DFT results

[optB88-vdW] LaNi4Ge (space group Cmmm, No. 65): calculated VBM–CBM gap = 0.00 eV
[r2SCAN meta-GGA] Hf2Al (space group P63/mmc): calculated VBM–CBM gap = 0.00 eV
[rSCAN] Ge5Si (space group I-4m2), +0.8% biaxial strain in the (001) plane: calculated VBM–CBM gap = 0.56 eV
[HSE06 hybrid DFT] In2Ga3P3S3 (space group Cm, No. 8): calculated VBM–CBM gap = 1.91 eV
[evGW@r2SCAN] SnCl2 (space group Pnma, No. 62), at the lattice parameters of SnBr2: calculated VBM–CBM gap = 4.89 eV [measured: unstrained SnCl2 (Pnma): band gap = 3.9 eV]
[HSE06 hybrid DFT] gamma-InSe (space group R3m, No. 160): calculated VBM–CBM gap = 1.15 eV [measured: band gap = 1.25 eV (γ, single crystal, 298 K, PL peak energy, exfoliated multilayer flake about 20 nm thick, photoluminescence)]
[HSE06 hybrid DFT] Ag2PbZrCl8 (space group P-1, No. 2): calculated VBM–CBM gap = 3.16 eV
[HSE06 hybrid DFT] HfFe4Pd (space group F-43m, No. 216), strained +2.25% in shear between [110] and [001]: calculated VBM–CBM gap = 0.00 eV
[r2SCAN meta-GGA] Y2MgIr4Ga3 (space group P-4m2, No. 115): calculated VBM–CBM gap = 0.00 eV
[r2SCAN meta-GGA] Fe3B (space group Pnma, No. 62), +1% uniaxial deformation along [001]: calculated VBM–CBM gap = 0.00 eV
[r2SCAN+rVV10] γ-MgAgSb: calculated VBM–CBM gap = 0.00 eV [measured: MgAgSb (I-4c2): band gap = 0.16 eV (estimate from experiment)]
[HSE06 hybrid DFT] V4P3S (space group P63/mmc, No. 194): calculated VBM–CBM gap = 0.00 eV
[LC-ωPBE] Hf2TaNb5S12 (space group P1, No. 1): calculated VBM–CBM gap = 5.70 eV
[r2SCAN meta-GGA] BaInGa2Ge (space group Imm2, No. 44): calculated VBM–CBM gap = 0.00 eV
[HSE06 hybrid DFT] K2Tl2P2S6 (space group C2/m, No. 12): calculated VBM–CBM gap = 3.20 eV
[HSE06 hybrid DFT] CuMgSi2O6 (space group C2/c, No. 15): calculated VBM–CBM gap = 3.84 eV